formula & space group & system & method & remark & result & expt. \\
\hline
Ni$_2$Ag$_2$In$_5$Bi & #156 & +3% biaxial (0001) strain at constant perpendicular cell length & DFT (r2SCAN) & - & nearest-neighbor distance averaged over all atoms 2.771 angstrom; minimum distance from In to its nearest neighbors 2.604 angstrom; maximum first-shell In–neighbour separation r$_{max}$ 3.532 angstrom & - \\
LaRh2Sb & Pnma & - & DFT (r2SCAN) & - & average volume of lanthanum atoms by Bader partitioning 21.6 Å^3; average volume of rhodium atoms by Bader partitioning 20.8 Å^3; average volume of antimony atoms by Bader partitioning 21.2 Å^3 & - \\
Ba2Zn2As3 & C2/m & at 300 K & r2SCAN+rVV10 & - & κ$_{ph}$ 1.8 W/(m·K); isotopically pure lattice thermal conductivity 1.8 W/(m·K); lattice thermal conductivity of a polycrystal with 100 nm grains 1.4 W/(m·K); lattice thermal diffusivity α$_L$ 1.2 mm²/s; isochoric heat capacity per unit volume 1.53 MJ/(m³ K); heat-capacity-weighted anharmonic linewidth-to-frequency ratio in percent 2.7 & - \\
ScMg$_2$Au$_6$ & #15 & - & DFT (r2SCAN) & - & N(E$_F$) 0.36 per eV per atom & - \\
Cu2HgSnTe2Se2 & C2 & Cu vacancy, in the growth that favours it most & r2SCAN+rVV10 with HSE06 band edges & - & E$_f$(q = 0, E$_F$ = E$_{VBM}$) 0.42 eV; E$_f$(q = -1, E$_F$ = E$_{VBM}$) 0.47 eV & - \\
Ru$_2$TiAl & #123 & - & DFT (r2SCAN) & - & real part of the dielectric constant at a wavelength of 633 nm 18; imaginary part of the relative permittivity at 633 nm 16 & - \\
MnInCr4Se8 & F-43m & - & DFT (r2SCAN) & - & Drude plasma energy ħΩ_p 1.61 eV; rms Fermi velocity ⟨v_F²⟩^(1/2) 2.28 ×10⁵ m/s; bulk resistivity × electron mean free path 50.0 ×10⁻¹⁶ Ω m²; degree of transport spin polarisation 41 % & - \\
Tm$_2$Ni$_{12}$P$_7$ & #174 & - & DFT (r2SCAN) & metallic, and in good metals electrons carry most of the heat & K/G 2.43; longitudinal sound velocity 5.97 km/s; speed of sound (transverse waves) 3.08 km/s; Debye velocity 3.44 km/s; θ$_D$ 447 K; minimum lattice thermal conductivity κ$_{min}$ 1.3 W/(m·K) & - \\
lanthanum silver oxysulfide (LaAgOS) & #129 & electrons & r2SCAN with spin–orbit coupling & - & maximum S²σ/τ at 300 K 2.4 ×10¹⁰ W/(m K² s); maximum S²σ/τ at 600 K 6.2 ×10¹⁰ W/(m K² s); maximum S²σ/τ at 900 K 9.9 ×10¹⁰ W/(m K² s) & - \\
In10PN & P2/m & - & AM05 & doubtful: it includes the strain energy of another functional's geometry & formation energy from the elements 0.08 eV/atom & - \\
monolayer WSSe (S side down) on HfN(100) & - & - & r2SCAN+rVV10 with HSE06 band edges & this method failed a lab check: a barrier's change between two contacts, against spectra & φ$_{Bn}$ 0.412 eV; φ$_{Bp}$ 1.518 eV & - \\
Co3PtNi2 & I41/amd & +2.4% biaxial strain in the (001) plane, other dimensions held & DFT (PBEsol) & - & theoretical VBM–CBM gap 0.00 eV & - \\
BaYCuSe$_3$ & #63 & N$_{\mathrm{Se}}$ defect, 4c site (0, 0.93, 0.25) & DD-RSH-CAM & further charges may be stable & trap level E$_t$ − E$_v$ (−/0) 0.64 eV; trap depth E$_c$ − E$_t$ (−/0) 1.52 eV & - \\
CdTa2N3 & P63/mcm & - & DFT (r2SCAN) & - & modulus of elasticity in shear 150 GPa; modulus of elasticity 382 GPa & - \\
Nb3Mo2Ru & P4/mmm & - & DFT (r2SCAN) & - & σ$_{abs}$/V for a small spherical nanoparticle in water at λ = 400–700 nm 10 μm²/μm³; σ$_{abs}$/V for a small spherical nanoparticle in water at λ = 700–1350 nm 2.9 μm²/μm³ & - \\
La$_3$LuBeS$_7$ & #173 & - & DFT (r2SCAN) & - & band gap pressure coefficient -80.1 meV/GPa; theoretical volumetric deformation potential of the energy gap 4.26 eV; theoretical derivative of the smallest direct gap with respect to ln V 4.41 eV; modulus of hydrostatic compression 53.1 GPa & - \\
CsNdTe$_2$ & #166 & - & r2SCAN with spin–orbit coupling & - & Seebeck coefficient S$_a$ of the undoped material at 600 K 52 μV K⁻¹; Seebeck coefficient S$_a$ of the undoped material at 900 K -73 μV K⁻¹; c-axis Seebeck coefficient α$_c$ (undoped, T = 600 K) -809 μV K⁻¹; c-axis Seebeck coefficient α$_c$ (undoped, T = 900 K) -585 μV K⁻¹ & - \\
BaPd$_2$Al$_3$ & #63 & - & r2SCAN+rVV10 & - & theoretical VBM–CBM gap 0.00 eV & - \\
Ca$_3$NiTiO$_6$ & #167 & - & r2SCAN+U & - & band gap pressure coefficient 1.0 meV/GPa; theoretical volumetric deformation potential of the energy gap -0.12 eV; theoretical derivative of the smallest direct gap with respect to ln V -0.54 eV; fractional change in magnetic moment per fractional change in volume 0.00; modulus of hydrostatic compression 121 GPa & - \\
Ta$_2$PtAl & #71 & - & DFT (r2SCAN) & - & formation energy from the elements -0.55 eV/atom & - \\
Sr$_3$GeN$_3$ & #148 & - & r2SCAN with spin–orbit coupling & The undoped crystal's own electrons and holes change the coefficient by 10 μV/K or more up to 10¹⁹ per cm³ at 600 K and up to 10²⁰ at 900 K, and the second set's often at heavier doping and lower temperature too. Those values, of which some even have their sign reversed, hang on the gap, and on giving electrons and holes the same relaxation time. r2SCAN usually makes a gap too narrow. HSE06 gives these bands a gap of 0.79 eV & Seebeck coefficient S$_a$ of the undoped material at 300 K -437 μV K⁻¹; Seebeck coefficient S$_a$ of the undoped material at 600 K -252 μV K⁻¹; Seebeck coefficient S$_a$ of the undoped material at 900 K -185 μV K⁻¹; c-axis Seebeck coefficient α$_c$ (undoped, T = 300 K) 541 μV K⁻¹; c-axis Seebeck coefficient α$_c$ (undoped, T = 600 K) 272 μV K⁻¹; c-axis Seebeck coefficient α$_c$ (undoped, T = 900 K) 156 μV K⁻¹ & - \\
Co$_3$CuSi$_8$ & #221 & partner: SrTiO3(001) & r2SCAN+rVV10 & - & work of adhesion to the SrTiO$_3$(001) surface from r2SCAN with the rVV10 van der Waals correction 2.59 J/m^2 & - \\
La$_3$Pd$_3$Ge & #44 & - & DFT (r2SCAN) & - & superconducting energy gap 0.072 meV; λ$_L$ 87 nm; coherence length ξ 750 nm; γ (with electron-phonon mass enhancement) 12 mJ/(K² mol of formula units); Fermi-level density of states g(E$_F$) summed over spin 0.50 per eV per atom; free-carrier plasma frequency 2.8 eV & - \\
non-crystalline 48.6HfO$_2$·35.8TiO$_2$·15.6Ta$_2$O$_5$ & - & - & r2SCAN+rVV10 & a learned potential made the glass & mean Born charge of Hf 5.24 e; mean Born charge of O -2.52 e; mean Born charge of Ta 6.13 e; mean Born charge of Ti 4.86 e & - \\
Cs2ErInBr6 & C2/c & - & hybrid DFT (HSE06) & 4f levels left out & theoretical VBM–CBM gap 4.29 eV & - \\
Na2NpSe3 & C2/m & - & r2SCAN+rVV10 & - & n-type DOS effective mass 18 m₀; effective density of states for electrons at T = 300 K 2e+21 cm^-3; energy difference from the first conduction band to the next with the same spin 0.07 eV; hole mass 11 m₀; hole DOS mass m$_{dh}$ 9.0 m₀; effective valence band density of states (300 K) 6.8e+20 cm^-3 & - \\
gallium(III) telluride (Ga$_2$Te$_3$) & #9 & Sm$_{\mathrm{Ga}}$ defect, Wyck. 4a, frac. coords. 0 0.09 0 & hybrid DFT (HSE06) & 4f levels left out & trap level E$_t$ − E$_v$ (2−/0) 1.26 eV; trap depth E$_c$ − E$_t$ (2−/0) 0.08 eV & - \\
Ta$_2$Se & #129 & - & vdW-DF3-opt1 & - & theoretical VBM–CBM gap 0.00 eV & band gap = 0 eV (a metal, no gap) \\
CaMgGa$_3$ & #119 & lattice parameters set to CaZnGa$_3$ values & DFT (PBEsol) & - & wavenumber of the lowest-lying optical phonon at the Brillouin zone centre (negative if imaginary) 91.78 1/cm & - \\
Ce$_2$YbPdPt$_2$Sn$_3$ & #38 & - & DFT (r2SCAN) & - & worst-axis ρ$_{0λ}$ 53.1 ×10⁻¹⁶ Ω m² & - \\
NaRhCl$_6$ & #148 & - & WC & - & elastic stiffness c33 44.80 GPa; elastic stiffness c44 7.73 GPa; polycrystalline Poisson's ratio ν (Hill average) 0.354; longitudinal wave speed c$_L$ in a polycrystal 3.328 km/s; isotropic aggregate V$_S$ 1.583 km/s; Debye temperature from elastic constants 187.9 K & - \\
La6Co2Zn & Immm & - & DFT (r2SCAN) & - & N(E$_F$) 0.86 per eV per atom & - \\